In the lab, SbAs (R-3m) shows a volume of 25.35 Å³/atom (diffraction).
Q: What does DFT-PBEsol give for SbAs [R3m]?
A: The atomic volume is 25.1 Å^3/atom.